First-principles data

Within r²SCAN, YMn2B6 (Immm) is found to have a nearest neighbours (B–B) of 1.73 Å, a nearest neighbours (Mn–B) of 2.09 Å and a nearest neighbours (Y–B) of 2.77 Å.

Within r²SCAN, Ag₂Au₉Zn (P4/mmm) is found to have a nearest neighbours (Au–Au) of 2.84 Å, a nearest neighbours (Au–Zn) of 2.84 Å and a nearest neighbours (Ag–Au) of 2.90 Å.

Within Slack's formula on r²SCAN's elastic constants, Mg₂Ge₃O₈ (C2/m) is found to have a lattice thermal conductivity at 300 K by Slack's formula of 4.9 W/(m K).

Within r²SCAN, Eu₆UO₁₂ (R3̄) is found to have a mean Bader basin volume (Eu) of 15.4 Å³, a mean Bader basin volume (U) of 14.5 Å³ and a mean Bader basin volume (O) of 14.6 Å³.

Within HSE06, Mo₂SiP (Pmc2₁) (1 + 1 superlattice) is found to have an energy of formation of -0.45 eV/atom.

Ag₂CdO₄ (I4₁/a) was studied in r²SCAN with spin–orbit coupling (remark: The undoped crystal's own electrons and holes change the coefficient by 10 μV/K or more up to 10¹⁹ per cm³ at 900 K, and the second set's often at heavier doping and lower temperature too. Those values, of which some even have their sign reversed, hang on the gap, and on giving electrons and holes the same relaxation time. r2SCAN usually makes a gap too narrow. HSE06 gives these bands a gap of 2.15 eV; The holes are so heavy that they may hop rather than move in bands, which the calculation assumes), where its undoped conductivity over relaxation time (600 K) equals 0.00041 ×10¹⁸ per Ω m s and its undoped conductivity over relaxation time (900 K) equals 0.022 ×10¹⁸ per Ω m s.

SbP₂ (C2/m) was studied in HSE06, where its theoretical band gap equals 0.00 eV.

Within r²SCAN, a (111)-oriented CsCl-type DyAl surface is found to have a work function of 3.68 eV.

Within HSE06, C₃₀H₃₉N₃O₇ (P1) is found to have a theoretical least direct gap of 5.44 eV and a theoretical band gap with spin-orbit coupling of 5.40 eV.

Within r²SCAN, Ag₃Ge₅P₆ (I4̄3m) is found to have a volume of 19.9 Å³/atom. In experiments on it, the volume is 19.64 Å³/atom (diffraction).

Within r²SCAN, ScZrNi2Al4 (Amm2) is found to have a mean Bader charge (Sc) of 1.52 e, a mean Bader charge (Zr) of 1.37 e, a mean Bader charge (Ni) of -3.25 e and a mean Bader charge (Al) of 0.90 e.

LaY₂Ag₂Al₇ (R3̄m) was studied in r²SCAN, where its mean Bader basin volume (La) equals 22.8 Å³, its mean Bader basin volume (Y) equals 17.0 Å³, its mean Bader basin volume (Ag) equals 23.8 Å³ and its mean Bader basin volume (Al) equals 19.3 Å³.